r²SCAN+D4 run on beta-TeO3 finished: volumetric mass density = 6.40 g/cm³, energy above the lowest-energy combination of other phases = -70 meV per atom; vs measured: density = 5.07 g/cm³
r2SCAN run on AlBeB (F-43m) finished: volumetric mass density = 2.57 g/cm³, energy above the lowest-energy combination of other phases = -35 meV per atom, E_coh per atom = 4.62 eV atom⁻¹, density of states at the Fermi energy = 0.01 per eV per atom
r²SCAN+U run on Fe7O10 (P-1) (remark: the magnetic order is undecided) finished: highest magnetic moment on any atom = 3.87 Bohr magnetons, saturation magnetisation μ_0M_s = 0.40 T, energy gain of the FM state over the most stable alternative spin configuration = -191 meV per magnetic atom
PBEsol run on AuScGe (P6_3mc), +1% (0001) biaxial strain (remark: doubtful) finished: phonon-induced electrical resistivity parallel to the basal plane at room temperature = 47.98 μΩ cm, phonon-limited resistivity along the c axis at room temperature = 123.8 μΩ cm, EPC constant λ = 0.187, mean free path of electrons at room temperature = 34.18 nm; vs measured: unstrained AuScGe (P63mc): resistivity = 60 μΩ cm (polycrystal, 300 K)
r2SCAN run on Th3Pd2O8 (I4/mmm) finished: magnetization M = 0.00 μ_B/atom
PBEsol run on NbTi3CN3 (R3m) finished: unit cell dimension a = 3.020 angstrom, lattice constant c = 29.63 angstrom
HSEsol run on LaSeI (P63/mmc) finished: formation energy from the elements = -1.79 eV atom⁻¹
PBEsol with the coupling to phonons run on rock-salt SnP (Fm-3m) finished: Sommerfeld coefficient = 2.14 mJ/(mol K²)